Simulation summary

monoclinic C₈H₅ClO₃ in P2₁/c, monoclinic
functional: HSE06
computed bandgap energy: 3.2 eV

hexagonal Sc₂TeS in P6₃/mmc, hexagonal, in the unit cell of Y₂TeS
functional: PBEsol
computed bandgap energy: 0.0 eV

beta-antimony tetroxide in C2/c, monoclinic
functional: M06-HF
computed bandgap energy: 10.0 eV
experimental value: SbO2 (Pna21): band gap 3.26 eV (powder, UV-vis absorption at room temperature)

BaSrMgB2S6 in Cm, +2% biaxial strain in the (100) plane, other dimensions held
functional: HSE06
computed bandgap energy: 2.7 eV

Mo₂Zn, (101̄0) slab, ~12 Å slab cut parallel to {211} of the cubic parent structure, with Nb occupying the outermost Mo sites
functional: HSE06
computed bandgap energy: 0.0 eV

triclinic C₅H₁₂Br₃Cu₂N in P1̄, triclinic
functional: r2SCAN+rVV10
computed bandgap energy: 2.4 eV

cubic RhIn₂ in Fm3̄m, cubic
functional: r²SCAN
computed bandgap energy: 0.0 eV

monoclinic NiScF₅ in C2/c, monoclinic
functional: HSE06
computed bandgap energy: 6.3 eV

Zn4Ta2O9 in P-3c1
functional: HSEsol
computed bandgap energy: 4.8 eV

tetragonal CdZnS₂ in P4̄m2, tetragonal
functional: HSE06
computed bandgap energy: 2.5 eV

rhombohedral YRuCo₂Ga₄ in R3̄m, rhombohedral
functional: HSE12s
computed bandgap energy: 0.0 eV

K4CdCl6 in R-3c
functional: HSE06
computed bandgap energy: 5.5 eV

Mg2Al3CrS8 in R-3m
functional: HSE06
computed bandgap energy: 3.0 eV

triclinic C₂H₅KN₃O₄PS in P1̄, triclinic
functional: HSE06
computed bandgap energy: 5.2 eV

blödite-type Na₂Fe(SO₄)₂·4H₂O
functional: r2SCAN+U
computed bandgap energy: 3.7 eV

orthorhombic In₄AsP₃ in Amm2, orthorhombic
functional: r2SCANh
computed bandgap energy: 1.2 eV